Q: What does r2SCAN meta-GGA give for In4Ni3Pd in Im-3m?
A: The lattice parameter a is 6.319 Å, the volumetric mass density is 9.761 g/cc and the average nearest-neighbor distance ⟨d_NN⟩ is 2.736 Å.

Q: What does r2SCAN meta-GGA give for CdHg3Se3Te in R3m?
A: The lattice parameter a is 8.861 Å and the lattice parameter c is 10.89 Å.

Q: What does r2SCAN meta-GGA give for Au4BrClCs6 in I4/mmm?
A: The lattice parameter a is 6.014 Å, the lattice parameter c is 25.77 Å, the volumetric mass density is 6.062 g/cc and the average nearest-neighbor distance ⟨d_NN⟩ is 3.676 Å.

Task: estimate the rVV10 result for Fe2Ge3 in P-4c2.
Answer: lattice parameter a 5.590 Å and lattice parameter c 9.083 Å
As measured, it has a = 5.599, c = 8.953 Å (single crystal, 298 K, single-crystal X-ray diffraction).